Calculated properties

crystal	space group	theory	result	measured
BaGeP2	I-42d, #122	r²SCAN	elastic modulus C33 54.08 GPa; elastic modulus C44 23.41 GPa; Poisson's ratio ν_H in the Hill approximation 0.287; isotropic aggregate V_P 4.438 km/s; transverse sound velocity v_t of the polycrystalline aggregate 2.427 km/s; elastic-constant Debye temperature T_D 272.2 K	-
Mg2NaRbAs2	P4mm, #99	SG4	elastic modulus C33 23.81 GPa; elastic modulus C44 9.38 GPa; Poisson's ratio ν_H in the Hill approximation 0.240; isotropic aggregate V_P 3.654 km/s; transverse sound velocity v_t of the polycrystalline aggregate 2.136 km/s; elastic-constant Debye temperature T_D 236.7 K	-
AuSr2N	R-3m, #166	GGA-PBEsol	elastic modulus C33 90.14 GPa; elastic modulus C44 29.02 GPa; Poisson's ratio ν_H in the Hill approximation 0.279; isotropic aggregate V_P 3.459 km/s; transverse sound velocity v_t of the polycrystalline aggregate 1.916 km/s; elastic-constant Debye temperature T_D 222.4 K	-
Al3ZnNb2	R-3m, #166	HSE	elastic modulus C33 325.6 GPa; elastic modulus C44 116.4 GPa; Poisson's ratio ν_H in the Hill approximation 0.200; isotropic aggregate V_P 7.164 km/s; transverse sound velocity v_t of the polycrystalline aggregate 4.388 km/s; elastic-constant Debye temperature T_D 579.9 K	-
K2CaC2O6	R-3m, #166	revPBE	elastic modulus C33 28.5 GPa; elastic modulus C44 9.2 GPa; elastic modulus C66 32.7 GPa	-
AlLaGe2	P-3m1, #164	HSE	elastic modulus C33 120.7 GPa; elastic modulus C44 49.71 GPa; Poisson's ratio ν_H in the Hill approximation 0.307; isotropic aggregate V_P 4.483 km/s; transverse sound velocity v_t of the polycrystalline aggregate 2.364 km/s; elastic-constant Debye temperature T_D 276.9 K	-
Sc3YC2Se2	P3m1, #156	GGA-PBEsol	elastic modulus C33 240.4 GPa; elastic modulus C44 87.67 GPa; Poisson's ratio ν_H in the Hill approximation 0.220; isotropic aggregate V_P 6.729 km/s; transverse sound velocity v_t of the polycrystalline aggregate 4.030 km/s; elastic-constant Debye temperature T_D 518.4 K	-
parascandolaite (MgKF3)	-	BEEF-vdW	elastic modulus C33 115 GPa; elastic modulus C44 44.4 GPa; elastic modulus C66 44.4 GPa	C44 = 49.83 GPa
rutile-type ZnF2	-	vdW-DF2	elastic modulus C33 170 GPa; elastic modulus C44 30.3 GPa; elastic modulus C66 70.5 GPa	C33 = 192.2 GPa, C44 = 39.5 GPa, C66 = 80.7 GPa
La2CaSiN	P4/mmm, #123	HSE	elastic modulus C33 134.6 GPa; elastic modulus C44 49.94 GPa; Poisson's ratio ν_H in the Hill approximation 0.225; isotropic aggregate V_P 5.359 km/s; transverse sound velocity v_t of the polycrystalline aggregate 3.194 km/s; elastic-constant Debye temperature T_D 364.8 K	-
olivine Co2SiO4	-	PBE+U	elastic modulus C33 266 GPa; elastic modulus C44 49.6 GPa; elastic modulus C66 33.0 GPa	-
LaCdGa	P63/mmc	GGA-PBEsol	elastic modulus C33 59.11 GPa; elastic modulus C44 43.14 GPa; Poisson's ratio ν_H in the Hill approximation 0.253; isotropic aggregate V_P 3.888 km/s; transverse sound velocity v_t of the polycrystalline aggregate 2.236 km/s; elastic-constant Debye temperature T_D 254.5 K	-
Sc4ZnC2S	P-6m2, #187	GGA-PBEsol	elastic modulus C33 72.51 GPa; elastic modulus C44 15.36 GPa; Poisson's ratio ν_H in the Hill approximation 0.331; isotropic aggregate V_P 5.605 km/s; transverse sound velocity v_t of the polycrystalline aggregate 2.817 km/s; elastic-constant Debye temperature T_D 373.7 K	-
CuCa2O3	Immm, #71	SCAN	elastic modulus C33 284 GPa; elastic modulus C44 114 GPa; elastic modulus C66 42.9 GPa	-
TaNiCuSi2	I-4m2	HSE	elastic modulus C33 297.3 GPa; elastic modulus C44 90.39 GPa; Poisson's ratio ν_H in the Hill approximation 0.331; isotropic aggregate V_P 5.734 km/s; transverse sound velocity v_t of the polycrystalline aggregate 2.883 km/s; elastic-constant Debye temperature T_D 409.9 K	-
rock-salt TiC	Fm-3m, #225	LAK	elastic modulus C33 534 GPa; elastic modulus C44 190 GPa; elastic modulus C66 190 GPa	C44 = 178 GPa (halite, single crystal)
YAg2Ga2	I4/mmm	GGA-PBEsol	elastic modulus C33 134.3 GPa; elastic modulus C44 38.27 GPa; Poisson's ratio ν_H in the Hill approximation 0.361; isotropic aggregate V_P 4.152 km/s; transverse sound velocity v_t of the polycrystalline aggregate 1.935 km/s; elastic-constant Debye temperature T_D 243.0 K	-
rock-salt AgBr	-	HSE	elastic modulus C33 52.5 GPa; elastic modulus C44 8.4 GPa; elastic modulus C66 8.4 GPa	C44 = 7.2 GPa (rock-salt, single crystal, 300 K)
ZrSiNbN3	P3m1	GGA-PBEsol	elastic modulus C33 530.6 GPa; elastic modulus C44 191.2 GPa; Poisson's ratio ν_H in the Hill approximation 0.258; isotropic aggregate V_P 8.347 km/s; transverse sound velocity v_t of the polycrystalline aggregate 4.768 km/s; elastic-constant Debye temperature T_D 733.6 K	-
Ti2HfS6	P-31m, #162	r2SCAN+D3(BJ)	elastic modulus C33 43.99 GPa; elastic modulus C44 13.03 GPa; Poisson's ratio ν_H in the Hill approximation 0.213	-
ZrKCs2OF5	I4mm, #107	r²SCAN	elastic modulus C33 70.87 GPa; elastic modulus C44 14.97 GPa; Poisson's ratio ν_H in the Hill approximation 0.287; isotropic aggregate V_P 3.836 km/s; transverse sound velocity v_t of the polycrystalline aggregate 2.098 km/s; elastic-constant Debye temperature T_D 256.3 K	-
Nb4InB2P	P-6m2	GGA-PBEsol	elastic modulus C33 311.6 GPa; elastic modulus C44 144.1 GPa; Poisson's ratio ν_H in the Hill approximation 0.246; isotropic aggregate V_P 6.604 km/s; transverse sound velocity v_t of the polycrystalline aggregate 3.834 km/s; elastic-constant Debye temperature T_D 513.2 K	-
rhombohedral B4C	-	HSE06+D3	elastic modulus C33 564 GPa; elastic modulus C44 158 GPa; elastic modulus C66 207 GPa	-
1T-VSe2	-	optB86b-vdW	elastic modulus C33 41.7 GPa; elastic modulus C44 16.7 GPa; elastic modulus C66 53.5 GPa	-